Calculated properties

| Formula | Symmetry | Method | Result | experiment |
|---|---|---|---|---|
| rhombohedral MgIn6Ga8 | R-3 | r2SCAN | field gradient Vzz (Mg) 1.67 ×10²¹ V/m²; field gradient's asymmetry (Mg) 0.00; quadrupole coupling size (Mg) 8.04 MHz; highest NQR line (Mg) 2.41 MHz; field gradient Vzz (In) 3.46 ×10²¹ V/m²; field gradient's asymmetry (In) 0.90 | - |
| BaIn5 | P6/mmm | r2SCAN | field gradient Vzz (Ba) -0.53 ×10²¹ V/m²; field gradient's asymmetry (Ba) 0.00; quadrupole coupling size (Ba) 3.02 MHz; highest NQR line (Ba) 1.51 MHz | - |
| orthorhombic BaCu2GeSe4 | I222 | r²SCAN+rVV10 | field gradient Vzz (Se) 29.5 ×10²¹ V/m²; field gradient's asymmetry (Se) 0.53 | - |
| Hg3AsO4 | P21/c | r2SCAN | field gradient Vzz (As) -3.38 ×10²¹ V/m²; field gradient's asymmetry (As) 0.60; quadrupole coupling size (As) 25.4 MHz; highest NQR line (As) 13.5 MHz | - |
| orthorhombic EuRhIn2 | Cmcm | r2SCAN | field gradient Vzz (Eu) 9.51 ×10²¹ V/m²; field gradient's asymmetry (Eu) 0.78; quadrupole coupling size (Eu) 208 MHz; highest NQR line (Eu) 56.9 MHz; field gradient Vzz (Rh) 7.94 ×10²¹ V/m²; field gradient's asymmetry (Rh) 0.14 | - |
| monoclinic Tl2InSe3 | C2/c | r²SCAN+rVV10 | field gradient Vzz (Tl) -8.96 ×10²¹ V/m²; field gradient's asymmetry (Tl) 0.89; field gradient Vzz (In) 5.24 ×10²¹ V/m²; field gradient's asymmetry (In) 0.82; quadrupole coupling size (In) 97.8 MHz; highest NQR line (In) 15.4 MHz | - |
| hexagonal YCo4Ga | P6/mmm | r2SCAN | field gradient Vzz (Ga) 6.84 ×10²¹ V/m²; field gradient's asymmetry (Ga) 0.42; quadrupole coupling size (Ga) 28.3 MHz; highest NQR line (Ga) 14.5 MHz | - |
| SrRhPF | P4/nmm | r2SCAN | field gradient Vzz (P) -2.55 ×10²¹ V/m²; field gradient's asymmetry (P) 0.00; field gradient Vzz (F) 1.33 ×10²¹ V/m²; field gradient's asymmetry (F) 0.00 | - |
| alpha-potassium alanate | - | r2SCAN | field gradient Vzz (K) -0.64 ×10²¹ V/m²; field gradient's asymmetry (K) 0.81; quadrupole coupling size (K) 0.939 MHz; highest NQR line (K) 0.519 MHz; field gradient Vzz (Al) -0.38 ×10²¹ V/m²; field gradient's asymmetry (Al) 0.46 | field gradient asymmetry 0.74 (for K, at 295 K, by magic-angle-spinning NMR, on a powder), quadrupole coupling 0.562 MHz (for K, for ³⁹K, at 295 K, by magic-angle-spinning NMR, on a powder) |
| orthorhombic Ti4Nb4Pt | Fmmm | r2SCAN | field gradient Vzz (Nb) -4.65 ×10²¹ V/m²; field gradient's asymmetry (Nb) 0.77; quadrupole coupling size (Nb) 36.0 MHz; highest NQR line (Nb) 5.71 MHz | - |
| IrGa2Al | Cmcm | r2SCAN | field gradient Vzz (Ga) -4.67 ×10²¹ V/m²; field gradient's asymmetry (Ga) 0.47; quadrupole coupling size (Ga) 19.3 MHz; highest NQR line (Ga) 10.0 MHz; field gradient Vzz (Al) -5.04 ×10²¹ V/m²; field gradient's asymmetry (Al) 0.93 | - |
| monoclinic V2Pd8Cu | C2/m | r2SCAN | field gradient Vzz (V) -0.96 ×10²¹ V/m²; field gradient's asymmetry (V) 0.99; quadrupole coupling size (V) 1.21 MHz; highest NQR line (V) 0.231 MHz; field gradient Vzz (Cu) 0.54 ×10²¹ V/m²; field gradient's asymmetry (Cu) 0.74 | - |
| monoclinic Pt(NH3)4Cl2·4NH3 | P21/c | r²SCAN+rVV10 | field gradient Vzz (Cl) -0.91 ×10²¹ V/m²; field gradient's asymmetry (Cl) 0.53; quadrupole coupling size (Cl) 1.80 MHz; highest NQR line (Cl) 0.942 MHz | - |
| PdAu3Ga2 | C2/m | r2SCAN | field gradient Vzz (Pd) 3.09 ×10²¹ V/m²; field gradient's asymmetry (Pd) 0.99; quadrupole coupling size (Pd) 49.3 MHz; highest NQR line (Pd) 13.1 MHz | - |
| double perovskite strontium yttrium niobate | - | r2SCAN | field gradient Vzz (Sr) -4.68 ×10²¹ V/m²; field gradient's asymmetry (Sr) 0.27; quadrupole coupling size (Sr) 34.5 MHz; highest NQR line (Sr) 5.71 MHz; field gradient Vzz (Y) 1.49 ×10²¹ V/m²; field gradient's asymmetry (Y) 0.24 | - |
| orthorhombic Ca2AgGe3 | Fddd | r2SCAN | field gradient Vzz (Ag) 12.0 ×10²¹ V/m²; field gradient's asymmetry (Ag) 0.01 | - |
| orthorhombic NpCo2B6 | Immm | r2SCAN | field gradient Vzz (Co) -1.99 ×10²¹ V/m²; field gradient's asymmetry (Co) 0.13; quadrupole coupling size (Co) 20.3 MHz; highest NQR line (Co) 4.33 MHz | - |
| monoclinic Sn3GeO5 | P21 | r2SCAN | field gradient Vzz (Ge) 3.31 ×10²¹ V/m²; field gradient's asymmetry (Ge) 0.67; quadrupole coupling size (Ge) 15.7 MHz; highest NQR line (Ge) 2.52 MHz | - |
| Ag2GaAlTe4 | I-4 | r²SCAN+rVV10 | field gradient Vzz (Ga) -0.16 ×10²¹ V/m²; field gradient's asymmetry (Ga) 0.00; quadrupole coupling size (Ga) 0.663 MHz; highest NQR line (Ga) 0.331 MHz; field gradient Vzz (Al) 0.00 ×10²¹ V/m²; field gradient Vzz (Te) -23.9 ×10²¹ V/m² | - |
| KZn2(BO3)Cl2 | R32 | r2SCAN | field gradient Vzz (K) 1.26 ×10²¹ V/m²; field gradient's asymmetry (K) 0.00; quadrupole coupling size (K) 1.84 MHz; highest NQR line (K) 0.918 MHz; field gradient Vzz (Zn) 0.51 ×10²¹ V/m²; field gradient's asymmetry (Zn) 0.00 | - |
| monoclinic PdAu4Zn | C2/m | r2SCAN | field gradient Vzz (Pd) 3.59 ×10²¹ V/m²; field gradient's asymmetry (Pd) 0.54; quadrupole coupling size (Pd) 57.3 MHz; highest NQR line (Pd) 16.3 MHz; field gradient Vzz (Zn) 1.32 ×10²¹ V/m²; field gradient's asymmetry (Zn) 0.64 | - |
| Sr6ZnIn3 | P21/m | r2SCAN | field gradient Vzz (Zn) 3.34 ×10²¹ V/m²; field gradient's asymmetry (Zn) 0.46; quadrupole coupling size (Zn) 9.85 MHz; highest NQR line (Zn) 2.84 MHz | - |
| Ag3VS4 | C2/c | r2SCAN | field gradient Vzz (V) -1.73 ×10²¹ V/m²; field gradient's asymmetry (V) 0.31; quadrupole coupling size (V) 2.17 MHz; highest NQR line (V) 0.461 MHz | - |
| CsTl2ZnBr5 | I4/mcm | r²SCAN+rVV10 | field gradient Vzz (Cs) -2.06 ×10²¹ V/m²; field gradient's asymmetry (Cs) 0.00; quadrupole coupling size (Cs) 0.171 MHz; highest NQR line (Cs) 0.037 MHz; field gradient Vzz (Tl) -8.33 ×10²¹ V/m²; field gradient's asymmetry (Tl) 0.33 | - |
| orthorhombic RbPdAlF6 | Pnma | r2SCAN | field gradient Vzz (Rb) -1.42 ×10²¹ V/m²; field gradient's asymmetry (Rb) 0.08; quadrupole coupling size (Rb) 4.57 MHz; highest NQR line (Rb) 2.29 MHz; field gradient Vzz (Al) 1.16 ×10²¹ V/m²; field gradient's asymmetry (Al) 0.18 | - |
| monoclinic Mg8AuZn2 | C2/m | r2SCAN | field gradient Vzz (Zn) 1.73 ×10²¹ V/m²; field gradient's asymmetry (Zn) 0.79; quadrupole coupling size (Zn) 5.11 MHz; highest NQR line (Zn) 1.40 MHz | - |
| La2C2Se | C2/c | r2SCAN | field gradient Vzz (La) -11.4 ×10²¹ V/m²; field gradient's asymmetry (La) 0.46; quadrupole coupling size (La) 56.5 MHz; highest NQR line (La) 11.9 MHz; field gradient Vzz (C) -5.36 ×10²¹ V/m²; field gradient's asymmetry (C) 0.13 | - |
| rhombohedral Rb3Tl3HgF8 | R-3m | r2SCAN | field gradient Vzz (Rb) 4.54 ×10²¹ V/m²; field gradient's asymmetry (Rb) 0.58; quadrupole coupling size (Rb) 14.6 MHz; highest NQR line (Rb) 7.73 MHz; field gradient Vzz (Tl) 7.09 ×10²¹ V/m²; field gradient's asymmetry (Tl) 0.61 | - |
| tetragonal BaZn2SnBi | P4/nmm | r²SCAN+rVV10 | field gradient Vzz (Ba) 3.15 ×10²¹ V/m²; field gradient's asymmetry (Ba) 0.00; quadrupole coupling size (Ba) 18.0 MHz; highest NQR line (Ba) 9.00 MHz; field gradient Vzz (Sn) 0.35 ×10²¹ V/m²; field gradient's asymmetry (Sn) 0.00 | - |
| orthorhombic Ti2NbGa | Cmcm | r2SCAN | field gradient Vzz (Ti) 2.66 ×10²¹ V/m²; field gradient's asymmetry (Ti) 0.13; quadrupole coupling size (Ti) 15.9 MHz; highest NQR line (Ti) 3.40 MHz; field gradient Vzz (Nb) 2.69 ×10²¹ V/m²; field gradient's asymmetry (Nb) 0.97 | - |
| orthorhombic Mg14VZn | Amm2 | r2SCAN | field gradient Vzz (V) -0.63 ×10²¹ V/m²; field gradient's asymmetry (V) 0.86; quadrupole coupling size (V) 0.795 MHz; highest NQR line (V) 0.157 MHz; field gradient Vzz (Zn) -3.12 ×10²¹ V/m²; field gradient's asymmetry (Zn) 0.23 | - |
| tetragonal SrAgTe2S4 | I-42m | r2SCAN | field gradient Vzz (Ag) 1.00 ×10²¹ V/m²; field gradient's asymmetry (Ag) 0.00; field gradient Vzz (Sr) -2.43 ×10²¹ V/m²; field gradient's asymmetry (Sr) 0.00; quadrupole coupling size (Sr) 17.9 MHz; highest NQR line (Sr) 2.99 MHz | - |